cubic RbCsTe [F-43m] / MS1 / computed lowest direct band-gap energy E_dir 2.635 eV
Ba2SrCu3F14 [C2/c] / r2SCAN meta-GGA / conduction-band effective mass 15.00 mₑ
rhombohedral La4Ba3O9 [R3], holes / r2SCAN+SOC / Seebeck coefficient S at T = 600 K and doping concentration 1e+18 cm⁻³ 760 μV K⁻¹ / Seebeck coefficient S at T = 600 K and doping concentration 1e+19 cm⁻³ 562 μV K⁻¹ / Seebeck coefficient S at T = 600 K and doping concentration 1e+20 cm⁻³ 364 μV K⁻¹ / Seebeck coefficient S at T = 600 K and doping concentration 1e+21 cm⁻³ 170 μV K⁻¹
trigonal Y2CeN3 [P-3m1] / r2SCAN meta-GGA / N_5d(EF) of Ce in states/(eV·Ce atom) 0.20 / N_4f(EF) of Ce in states/(eV·Ce atom) 1.34 / N_4d(EF) of Y in states/(eV·Y atom) 0.16 / N_2p(EF) of N in states/(eV·N atom) 0.028
rhombohedral GaMg2SbO6 [R3] / HSE06 hybrid DFT / computed Eg 4.46 eV
tetragonal beryllium telluride [P4_2/mnm] / HSE06 with spin-orbit coupling / computed Eg 2.34 eV; vs observed: BeTe (zincblende, F-43m): band gap = 2.7 eV
AlGaN2 (100)/CoSi2 (110) interface, which rearranged / r2SCAN+rVV10 (remark: an idealized interface; this method failed its lab check) / clamped-ion inverse interface capacitance 0.3 m²/F / clamped-ion equivalent oxide thickness change ΔEOT 0.1 Å
orthorhombic Al6Fe6Ti (010) surface [Immm], outermost layer TiAl4, subsurface Al and, on the other side, outermost layer Al, subsurface 6 Fe / r2SCAN meta-GGA / mean specific surface energy 2.05 J m⁻² / average of the principal surface stresses (mean of both faces, tension positive) 1.7 N/m
Sn2TeSe [R3m] / r2SCAN+rVV10 / heat of formation -0.35 eV/atom
polar orthorhombic hafnium oxide [Pca2_1], interstitial Ru (Ru_i) diffusion, 1+ charge state, unpaired electrons: 1 / HSE06 hybrid DFT / energy barrier for migration along [0 0 1] 2.54 eV
orthorhombic Hg2MgS3 [Imm2], 300 K / r2SCAN+rVV10 / lattice thermal conductivity (κl) along [100] 1.6 W/(m K) / lattice thermal conductivity along [010] 0.48 W/(m K) / κph ∥ c 0.67 W/(m K)
orthorhombic BaSCl [Immm] / r2SCAN+rVV10 / electron DOS effective mass 2.6 mₑ / NC (300 K) 1.1e+20 per cm³ / energy separation between the two lowest conduction bands 0.29 eV / effective mass of a hole (m*h) 2.5 mₑ / DOS effective mass m*_DOS (holes) 4.9 mₑ / 300 K effective density of valence-band states NV 2.7e+20 per cm³
Hf2SnS6 [P-31m] / rVV10 / isotropic shear modulus μ (Hill approximation) 20.57 GPa / polycrystalline Young's modulus (Hill) 52.00 GPa / second-order elastic constant C11 117.9 GPa / second-order elastic constant C12 33.24 GPa / second-order elastic constant C13 12.16 GPa
silicon, complex formed by a substitutional S dopant and a substitutional Ga dopant / HSE06 hybrid DFT / total magnetisation (charge state +1) 0 μB / total magnetisation (charge state 0) 1 μB
RhCu5Au2 [I4/mmm] / r2SCAN meta-GGA / N_4d(EF) of Rh in states/(eV·Rh atom) 0.67 / N_3d(EF) of Cu in states/(eV·Cu atom) 0.090 / N_5d(EF) of Au in states/(eV·Au atom) 0.043
mullite-type Al4Bi2O9, Sn incorporated on the Bi sublattice / the study of a defect (r2SCAN, against HSE06's band edges) / energy of formation of the defect with the Fermi energy at the gap centre, in the growth limit that favours it 1.55 eV
Sr2GaTcO6 [Fm-3m] / r2SCAN meta-GGA / electronic DOS at the Fermi energy 0.30 per eV per atom
tetragonal MgP2 [P4_32_12], Si incorporated on the P sublattice, 8b position, fractional coordinates 0.2, 0.72, 0.44 / r2SCAN with HSE06 band edges / donor level (+/0) above Ev 0.41 eV / donor level (+/0) below Ec 1.74 eV / acceptor level (0/-) above Ev 1.19 eV / acceptor level (0/-) below Ec 0.97 eV
orthorhombic ordered Sn0.5Ge2.5C [Cmm2] / PET-OMAD-S (machine-learned potential) / ΘD (elastic) 355.4 K
monoclinic ordered Hf0.5Ti0.5SeTe [P2/m] / LDA (VWN) / electronic density of states near the Fermi level (within about 0.2 eV) 0.330 states/eV per atom
monoclinic Sr2NiSe2O6Cl2 [P2_1/c] / r2SCAN+U / magnetization M 0.00 Bohr magnetons per atom
orthorhombic ordered Mg0.5Zn1.5Ag [Fmmm] / r2SCAN meta-GGA / computed Eg 0.00 eV
trigonal tellurium disulfide [P-3m1], +1.5% isotropic strain within the (0001) plane / PET-OMat-S+D3(BJ) (machine-learned potential) / V/N 24.3 Å^3/atom
BaZnCdGa2 [Imm2] / PET-OMAD-S (machine-learned potential) (remark: without LO-TO splitting) / highest-frequency Γ mode without LO–TO splitting 170 1/cm